DFT results

monoclinic In1 O4 Rb2 Tl1 [P2/m, monoclinic] by DFT-r2SCAN => mean Bader basin volume (Rb) 21.8 Å³, mean Bader basin volume (Tl) 16.4 Å³, mean Bader basin volume (In) 12.6 Å³, mean Bader basin volume (O) 14.2 Å³
Ag2BiSnSe4 [R3m] by DFT-r2SCAN => mean interband ε2 from 800 to 2500 nm 9.5
AuSbO3 [C2/m], electrons by HSE06 + SOC => Seebeck coefficient at 900 K (doping 1e+18 per cm³) -158 μV/K, Seebeck coefficient at 900 K (doping 1e+19 per cm³) -274 μV/K, Seebeck coefficient at 900 K (doping 1e+20 per cm³) -155 μV/K
amorphous HfSiO4, Pb on Hf's site, mean over sites by DFT-HSE06 (remark: this method missed its lab check; a learned potential made the glass) => vertical level above valence band (charge 0 to -1) 4.46 eV, vertical level below conduction band (charge 0 to -1) 1.48 eV, vertical level above valence band (charge -1 to 0) 0.63 eV, vertical level below conduction band (charge -1 to 0) 5.31 eV, vertical level above valence band (charge -1 to -2) 3.38 eV, vertical level below conduction band (charge -1 to -2) 2.56 eV
tetragonal Ga9 Sc2 Zr1 [P4/mmm, tetragonal] by DFT-r2SCAN => formation energy -0.5 eV per atom
rhombohedral Li2 Si1 [R-3m, rhombohedral] by DFT-PBEsol => volume 16 Å³ per atom
tetragonal Ba1 Ca2 Pt1 Y1 [P4/mmm, tetragonal] by DFT-r2SCAN => unscreened plasma energy of free electrons 2.40 eV, least unscreened plasma energy over polarisations 2.28 eV, lowest plasmon 7.69 eV, plasmonic quality −ε1/ε2 at 633 nm 0.19, sunlight absorbed by an opaque piece 46 %, daylight through a 10 nm film 39 %
orthorhombic Ba1 Ni5 Sn2 [Immm, orthorhombic] by DFT-r2SCAN => magnetisation 0.025 T, spin polarisation at Fermi level -2 %
MgAl2TiO6 [R3], Be on Al's site, site 3a at 0 0 0.21, in the growth that favours it most by r2SCAN with HSE06 band edges => formation energy with Fermi level in mid gap 1.02 eV
beta-WB [Cmcm], +2.4% uniaxial strain along [010] by r2SCAN-L => volume 11 Å³ per atom [experiment: unstrained WB (I41/amd): volume 10.27 Å³/atom (diffraction)]
tetragonal Fe1 Hf4 Pd1 [P4/mcc, tetragonal] by DFT-r2SCAN => electrons per atom (filled shells, Hf 5d) 3.0, band centre from the Fermi level (filled shells, Hf 5d) -1.72 eV, electrons per atom (filled shells, Fe 3d) 6.9, band centre from the Fermi level (filled shells, Fe 3d) -1.87 eV, electrons per atom (filled shells, Pd 4d) 9.2, band centre from the Fermi level (filled shells, Pd 4d) -4.04 eV
monoclinic Cu2 F5 [C2/c, monoclinic] by DFT-r2SCAN => hole mass (at 6° from a) 1.1 m_e, hole mass (along b) 12 m_e, hole mass (at 6° from the normal to the ab plane) 17 m_e
orthorhombic B1 C1 Co1 Sc1 [Pmm2, orthorhombic] by v2-sregTM => density of states within about 0.4 eV of the Fermi level 0.542 states/eV per atom
rhombohedral Li3 N3 Os1 Sr1 [R-3, rhombohedral] by DFT-r2SCAN => electrons per atom (filled shells, Os 5d) 6.0, band centre from the valence band top (filled shells, Os 5d) -5.60 eV, electrons per atom (filled shells, N 2p) 4.5, band centre from the valence band top (filled shells, N 2p) -4.52 eV
R3c LiTaO3(11-20)/Fd-3m La2Hf2O7(110) interface by r2SCAN+rVV10 => work of separation 1.61 J/m², shortest distance across 1.94 Å, interface dipole 0.928 eV
orthorhombic Sb4 Sc5 Se1 [Immm, orthorhombic] by DFT-r2SCAN => nearest neighbours (Sc–Se) 2.84 Å, nearest neighbours (Sc–Sb) 2.89 Å
tetragonal Fe3 Mn1 V4 [P4/mmm, tetragonal] by DFT-r2SCAN => reflectance (450 nm) 51 %, reflectance (550 nm) 47 %, reflectance (633 nm) 48 %, reflectance (650 nm) 48 %
beta-NaFeO2-type MgSiN2, Mg vacancy by r2SCAN with HSE06 band edges (remark: further charges may be stable) => zero phonon line (electron capture at charge -1) 3.45 eV, relaxation energy (electron capture at charge -1) 0.78 eV, mean phonon energy (electron capture at charge -1) 86 meV, lower bound on the Huang Rhys factor (electron capture at charge -1) 9.0, classical barrier to nonradiative capture (electron capture at charge -1) 2.29 eV, emission peak if radiative (electron capture at charge -1) 2.67 eV
monoclinic Ag1 Cr1 S4 Ti1 [P2/m, monoclinic] by DFT-r2SCAN => formation energy -1.1 eV per atom
rhombohedral Hf2 Mg3 [R-3m, rhombohedral] by DFT-r2SCAN => states at Fermi level with spin-orbit coupling 0.41 per eV per atom, cohesive energy with spin-orbit coupling 3.40 eV/atom
tetragonal Cd4 S2 Se1 Te1 [I-42m, tetragonal], F dopant on a S site by DFT-HSE06 => transition level above valence band (+1/0) 1.57 eV, transition level below conduction band (+1/0) 0.02 eV
SrBi(BF4)F6 [P21/c] by r2SCAN shifted to the HSE06 gap => refractive index at long wavelengths 1.46, electronic permittivity 2.12, refractive index at 589 nm 1.47, birefringence at long wavelengths 0.016, birefringence at 589 nm 0.017, Abbe number 51
Ge0.22Sb0.31Se0.47 glass by r2SCAN+rVV10 (remark: a learned potential made the glass) => density 5.151 g/cm³, Young's modulus 24.956 GPa, mean coordination 2.810, mean bond length 2.592 Å, formation energy -0.111 eV/atom
Y6BiAs4 [Cmcm] by r2SCAN+rVV10 => states at the Fermi level per eV per atom of its element (Y 4d) 0.51, states at the Fermi level per eV per atom of its element (Bi 6s) 0.003, states at the Fermi level per eV per atom of its element (Bi 6p) 0.062, states at the Fermi level per eV per atom of its element (As 4s) 0.004, states at the Fermi level per eV per atom of its element (As 4p) 0.057